Task: estimate the r²SCAN result for orthorhombic indium monoxide (Immm).
Answer: calculated energy band gap 1.05 eV

Task: estimate the MACE-MPA-0 (machine-learned potential) result for cubic Ge1 O8 Zn6 (Fm-3m).
Answer: Hill shear modulus 53.27 GPa, VRH-averaged elastic modulus E 142.9 GPa, second-order elastic constant C11 196.7 GPa, second-order elastic constant C12 126.2 GPa, second-order elastic constant C44 70.24 GPa and highest Γ-point phonon frequency of the simulation cell 550.3 cm^-1

Q: What does r2SCAN+rVV10 give for trigonal Ag1 Er1 P2 Se6 (P-31c)?
A: The electron effective mass for density of states calculations is 4.0 m_e, the effective density of states in the conduction band at 300 K is 2e+20 cm^-3, the energy separation to the next conduction band is 0.00 eV, the effective hole mass is 1.7 m_e, the hole DOS effective mass is 5.0 m_e and the VB effective density of states at 300 K is 2.8e+20 cm^-3.

Q: What does r²SCAN give for the (001) surface of LaGe5 (Immm) (ending in 2 Ge over LaGe)?
A: The mean tensile surface stress (τ11 + τ22)/2 is 0.7 N/m.

Q: What does BEEF-vdW give for GaBrI2 (Cm) (remark: without LO-TO splitting)?
A: The top zone-centre optical mode is 284 cm^-1.

Experimentally, BPO4 (I-4) has a bulk modulus of 56 GPa (powder, high-pressure X-ray diffraction).
Q: What does r²SCAN give for cristobalite-type boron phosphate (I-4)?
A: The band gap pressure coefficient is 70.3 meV/GPa, the calculated V(dE_g/dV) is -4.21 eV, the calculated aV (lowest direct gap) is -7.07 eV and the bulk modulus B is 60.0 GPa.

Q: What does r2SCAN with HSE06 band edges give for Mn(Mg) in forsterite (magnesium orthosilicate) (growth environment most conducive to this defect, lattice site 4c (0.22, 0.25, 0.49))?
A: The formation energy at the VBM for charge state +1 is -2.64 eV, the formation energy at the VBM for charge state 0 is -0.03 eV and the formation energy at the VBM for charge state -1 is 7.22 eV.

Q: What does r²SCAN give for tetragonal As1 Er1 O1 Zn1 (P4/nmm) (temperature: 600 K)?
A: The lattice thermal conductivity κL is 2.8 W/(m·K), the isotopically pure lattice thermal conductivity is 2.8 W/(m·K), the phonon thermal conductivity for a grain size of 100 nm is 2.3 W/(m·K), the phonon thermal diffusivity is 1.2 mm²/s, the CV/V is 2.39 MJ/(m³ K) and the anharmonic phonon line width in % of frequency (heat-capacity-weighted average) is 5.5.

Task: estimate the r2SCAN+U result for monoclinic Ce2 Cs5 F12 (C2/m).
Answer: atomic volume 22.0 Å^3/atom

Task: estimate the r2SCAN+rVV10 result for orthorhombic As1 La5 P4 (Immm).
Answer: atomic volume 28.0 Å^3/atom

Task: estimate the HSE result for hexagonal H1 Lu1 Po1 (P-6m2).
Answer: calculated minimum vertical gap between the valence and conduction bands 2.24 eV, calculated Eg (with SOC) 1.27 eV and calculated lowest direct energy gap with spin–orbit effects 1.55 eV

Task: estimate the r²SCAN result for tetragonal Pt4 Ru1 Sc5 (P4/mmm).
Answer: R at λ = 450 nm 30 %, R at λ = 550 nm 49 %, R at λ = 633 nm 64 % and R at λ = 650 nm 66 %

Task: estimate the r2SCAN with HSE06 band edges result for Mg on Sc's site in YScO3 (P63cm).
Answer: E_ZPL (electron capture, initial charge 0) 3.88 eV, lattice relaxation energy for electron capture by the 0 charge state 1.21 eV, ⟨ħω⟩ (e⁻ capture, initial q = 0) 52 meV, lower bound to the Huang-Rhys S factor for electron capture at a centre in charge state 0 23.4, classical ΔEb for nonradiative electron capture at charge 0 1.47 eV and emission maximum assuming radiative electron capture by a center of charge 0 2.67 eV

Task: estimate the r2SCAN+rVV10 and r2SCAN result for monoclinic P1 Sb1 Sn1 Zn1 (Cc).
Answer: average electronic contribution to the dielectric constant 14.03

Q: What does HSE06 with spin–orbit coupling give for holes in YSc2N3 (P-3m1)?
A: The thermopower at 300 K for a doping level of 1e+18 cm⁻³ is 460 uV/K, the thermopower at 300 K for a doping level of 1e+19 cm⁻³ is 274 uV/K, the thermopower at 300 K for a doping level of 1e+20 cm⁻³ is 128 uV/K and the thermopower at 300 K for a doping level of 1e+21 cm⁻³ is 37 uV/K.

Task: estimate the r²SCAN result for trigonal Ba1 S3 Sr2 (P-3m1).
Answer: atomic volume 29.4 Å^3/atom